PBE+D3 predicts that dysprosium sulfide (Dy₂S₃) in Pnma, orthorhombic has a lattice constant a of 7.210 Å, a lattice constant b of 3.849 Å and a lattice constant c of 15.014 Å. Experiment gives it a = 10.609, b = 3.864, c = 10.429 Å (diffraction, on the paper's own axes).
DFT (PBEsol) gives lead cadmium tin sulfide (Pb₂CdSn₃S₆) in C2/m, monoclinic a lattice constant a of 17.73 Å, a lattice constant b of 4.089 Å, a lattice constant c of 8.169 Å, a density of 6.206 g/cm³, a mean distance to the nearest neighbour of 2.734 Å and a β of the conventional cell of 103.7 °.
r2SCAN meta-GGA predicts that francium magnesium hydride (Fr₂MgH₄) in I4/mmm, tetragonal has a lattice constant a of 4.349 Å, a lattice constant c of 15.23 Å, a density of 5.470 g/cm³ and a mean distance to the nearest neighbour of 2.329 Å.
DFT (PBEsol) predicts that Cu₃TeS₃F in R3m, rhombohedral has a lattice constant a of 7.139 Å, a lattice constant c of 9.802 Å, a density of 4.990 g/cm³ and a mean distance to the nearest neighbour of 2.228 Å.
r²SCAN+D3(BJ) gives TaW4S8Se2 in Cm a lattice constant a of 12.54 Å, a lattice constant b of 3.234 Å, a lattice constant c of 14.42 Å, a density of 7.879 g/cm³, a mean distance to the nearest neighbour of 2.422 Å and a β of the conventional cell of 106.4 °.
r2SCAN meta-GGA gives ScPt2Zn3 in P6/mmm (+1% biaxial strain in the (0001) plane) a lattice constant a of 5.154 Å, a lattice constant c of 4.256 Å, a density of 10.71 g/cm³, a mean distance to the nearest neighbour of 2.650 Å, a shortest distance from Sc to its first shell of neighbours of 2.975 Å and a longest distance from Sc to its first shell of neighbours of 2.975 Å.
r²SCAN+rVV10 gives a zinc-on-thallium substitution in barium thallium sulfide (BaTl₂S₂) in R3̄m, rhombohedral (1/14 substitution) a lattice constant a of 4.401 Å, a lattice constant c of 26.99 Å, a mean distance from the doped site to its 3 nearest neighbours of 2.422 Å and a change in volume per atom of -2.330 %.
DFT (PBEsol) predicts that perovskite CuKF₃ in I4/mcm, tetragonal has a lattice constant a of 5.776 Å and a lattice constant c of 7.835 Å. When it is measured, a = 5.855, c = 7.852 Å (tetragonal distorted perovskite, X-ray diffraction).
HSE06 hybrid DFT gives BaMgAg2V2O8 in P-3 a lattice constant a of 5.520 Å, a lattice constant c of 7.260 Å, a density of 5.263 g/cm³, a mean distance to the nearest neighbour of 1.904 Å, a shortest distance from Ag to its first shell of neighbours of 2.356 Å and a longest distance from Ag to its first shell of neighbours of 2.435 Å.
optB88-vdW gives graphite (C) in P6₃/mmc, hexagonal a lattice constant a of 2.466 Å and a lattice constant c of 6.708 Å. Measurements on it find a = 2.46, c = 6.74 Å (graphite).
DFT (PBEsol) gives ZnEuSbF in P4/nmm, tetragonal a lattice constant a of 4.233 Å, a lattice constant c of 9.076 Å, a density of 7.313 g/cm³, a mean distance to the nearest neighbour of 2.605 Å and a shortest distance between two atoms of 2.503 Å. In the lab, it shows a = 4.285, c = 9.424 Å (powder).
r2SCAN meta-GGA gives thortveitite-type Y₂Si₂O₇ a lattice constant a of 6.884 Å, a lattice constant b of 8.991 Å, a lattice constant c of 4.733 Å, a density of 4.007 g/cm³, a mean distance to the nearest neighbour of 1.740 Å and a β of the conventional cell of 101.8 °. When Y2Si2O7 (C2/m) is measured, a = 6.875, b = 8.97, c = 4.721 Å (powder diffraction, on the paper's own axes) and the density is 4.05 g/cm³ (keiviite, monoclinic, thortveitite group).